Computed values

1. C6Hf2NbTa3 (P-3m1, no. 164): DFT (PBEsol) frequency of the lowest Γ-point optical mode (negative values denote imaginary frequencies) 81.93 cm^-1, phonon-limited basal-plane resistivity at 300 K 22.37 μΩ-cm, phonon-limited resistivity along the c axis at 300 K 22.63 μΩ-cm, electron-phonon interaction constant lambda 0.574, electronic mean free path at T = 300 K 5.792 nm
2. K2GeBr4 (C2/m), -0.5% biaxial strain in the (001) plane: DFT (r2SCAN) frequency of the lowest Γ-point optical mode (negative values denote imaginary frequencies) -68.30 cm^-1, average electronic part of the relative permittivity 3.747, direction-averaged n(0) 1.936
3. AlO3Y (Pnma, no. 62), +1.2% [100] uniaxial strain: DFT (r2SCAN) frequency of the lowest Γ-point optical mode (negative values denote imaginary frequencies) 131.1 cm^-1, average electronic part of the relative permittivity 3.837, direction-averaged n(0) 1.959; vs lab value: unstrained AlO3Y (Pnma): refractive index = 1.95 (single crystal, at 370 nm, Ce-activated); unstrained AlO3Y (orthorhombic distorted perovskite (Pbnm), Pnma): electronic permittivity = 3.677 (single crystal, along a, 300 K, spectroscopic ellipsometry)
4. GaO3Si (P-31m, no. 162): DFT (r2SCAN) frequency of the lowest Γ-point optical mode (negative values denote imaginary frequencies) 190.2 cm^-1, directionally averaged lattice thermal conductivity κ_L at 300 K 44.34 W/m-K, phonon thermal conductivity κ_ph in the plane normal to c at 300 K 50.86 W/m-K, c-axis κ_lat at 300 K 31.32 W/m-K, Tr(κ_L)/3 at 300 K with zero isotopic mass variance 44.97 W/m-K
5. NiAs-type BaO, -3% isotropic strain within the (11-20) plane: MACE-MPA-0 (machine-learned potential) frequency of the lowest Γ-point optical mode (negative values denote imaginary frequencies) 82.59 cm^-1
6. SrCaAl4O8 (F-43m): r2SCAN+D3(BJ)-ATM frequency of the lowest Γ-point optical mode (negative values denote imaginary frequencies) 178.2 cm^-1, average electronic part of the relative permittivity 3.209, direction-averaged n(0) 1.791, signed birefringence (n_ε − n_ω) 0.000
7. YTeI (Pmmn): HSE06+D3 frequency of the lowest Γ-point optical mode (negative values denote imaginary frequencies) 42.31 cm^-1
8. AlAuTi (P-6m2, no. 187): hybrid DFT (HSE06) frequency of the lowest Γ-point optical mode (negative values denote imaginary frequencies) 101.2 cm^-1
9. Ag4AlSc (F-43m, no. 216), lattice fixed to that of ScCu4Al: DFT (r2SCAN) frequency of the lowest Γ-point optical mode (negative values denote imaginary frequencies) -105.3 cm^-1
10. CsH2N (Cm, no. 8), +1% isotropic strain within the (100) plane: hybrid DFT (HSE06) frequency of the lowest Γ-point optical mode (negative values denote imaginary frequencies) 42.41 cm^-1
11. NaCdIrH6 (F-43m), at 2.5 GPa: hybrid DFT (HSE06) frequency of the lowest Γ-point optical mode (negative values denote imaginary frequencies) 79.02 cm^-1
12. Bi2S2Se (R-3m, no. 166), +1.6% [1-100] uniaxial strain: PET-OMat-S+D3(BJ) (machine-learned potential) frequency of the lowest Γ-point optical mode (negative values denote imaginary frequencies) 40.81 cm^-1
13. FrCdCl3 (Pm-3m): PBEsol+D3(BJ)+SOC frequency of the lowest Γ-point optical mode (negative values denote imaginary frequencies) 45.76 cm^-1
14. AlCl2I (C2/m, no. 12), lattice fixed to that of GaCl2I: r2SCAN+D3(BJ) frequency of the lowest Γ-point optical mode (negative values denote imaginary frequencies) 35.51 cm^-1
15. Cl6Ge2RbTl (R3, no. 146): PET-OMAD-S (machine-learned potential) frequency of the lowest Γ-point optical mode (negative values denote imaginary frequencies) 24.96 cm^-1
16. Cd3HgS2Te2 (P3m1, no. 156), -1% [0001] uniaxial strain: MACE-MPA-0 (machine-learned potential) frequency of the lowest Γ-point optical mode (negative values denote imaginary frequencies) 22.52 cm^-1
17. IrMoO6Ru (P3m1, no. 156), -0.5% isotropic strain within the (0001) plane: DFT (r2SCAN) frequency of the lowest Γ-point optical mode (negative values denote imaginary frequencies) 152.2 cm^-1
18. ZrCuSiAs-type LaZnAsO (P4/nmm): DFT (PBEsol) frequency of the lowest Γ-point optical mode (negative values denote imaginary frequencies) 64.75 cm^-1
19. As2CdSn2 (R-3m, no. 166), [11-20], [1-100] shear strain component = +1.5%: SevenNet-0 (machine-learned potential) frequency of the lowest Γ-point optical mode (negative values denote imaginary frequencies) 37.03 cm^-1
20. AuCl2INaRb3 (Pm, no. 6): r2SCAN+D3(BJ)-ATM frequency of the lowest Γ-point optical mode (negative values denote imaginary frequencies) 28.33 cm^-1, average electronic part of the relative permittivity 2.859, direction-averaged n(0) 1.691
21. CaLaMg4 (Imm2, no. 44), lattice fixed to that of CaLaIn4: DFT (PBEsol) frequency of the lowest Γ-point optical mode (negative values denote imaginary frequencies) 60.77 cm^-1
22. Ag2BiGaSe4 (I-4, no. 82): DFT (PBEsol) frequency of the lowest Γ-point optical mode (negative values denote imaginary frequencies) 15.21 cm^-1, average electronic part of the relative permittivity 10.28, direction-averaged n(0) 3.206
23. In2Pt2Sr (I4/mmm, no. 139): hybrid DFT (HSE06) frequency of the lowest Γ-point optical mode (negative values denote imaginary frequencies) 78.78 cm^-1
24. CsRb3S2 (P-4m2, no. 115): HSEsol frequency of the lowest Γ-point optical mode (negative values denote imaginary frequencies) 45.01 cm^-1